DFT results

When a Hg_Al center (site 2 of 2) in ordered Ga₀.₂₅Al₀.₇₅N (P4̄m2, #115) (sublattice concentration 1/24) is calculated with r²SCAN+D3(BJ), the net magnetic moment of the simulation cell (spin only) is 1 μ_B and the largest single-site spin moment (m_max) is 0.151 μ_B.
We ran CHGNet 0.3.0 (machine-learned potential) on IrRuZnGa (F4̄3m, #216) (+2% (110) biaxial strain) and found that its strain energy is 5.347 meV atom⁻¹ and its avg. in-plane stress (+ = tension) is 2.975 GPa.
We ran PBE0@PBE on Mg4SSe2Te (Pmm2) (at 2 GPa) and found that its computed direct band gap is 3.550 eV.
We ran r²SCAN shifted to the HSE06 gap on monoclinic hafnium dioxide (P2₁/c, #14) and found that its n_∞ is 2.06, its electronic contribution to the dielectric constant is 4.26, its refractive index at a wavelength of 589 nm is 2.10, its birefringence Δn at long wavelengths is 0.070, its birefringence at a wavelength of 589 nm is 0.074 and its Abbe value is 49. Measurements on HfO2 (monoclinic, P21/c) find a refractive index of 2.01 (film, at 550 nm, spectroscopic ellipsometry). Measurements on HfO2 (phase not stated) find an electronic permittivity of 4 (refractive index squared).
We ran r²SCAN+U on Na₂V(SO₄)F₃ (P1̄, #2) and found that its F 2p PDOS per atom integrated over occupied states is 5.7 and its band center ε_2p − E_VBM of occupied F states is -4.68 eV.
When Pd₂AuSn₂ (P3m1, #156) is calculated with r²SCAN+SOC, the formation enthalpy is -0.4 eV atom⁻¹.
When a Pt_Si center in SiC₂N₄ (Pn3̄m, #224) (sublattice concentration 1/8) is calculated with DFT (r2SCAN) (remark: doubtful), the largest single-site spin moment (m_max) is 1.500 μ_B.
We ran rVV10 on C₆H₁₄F₂N₂O₁₀Sn₂ (P1̄, #2) (at a pressure of 3 GPa) (remark: doubtful) and found that its hole effective mass m_h* harmonically averaged over directions is 2.406 m₀.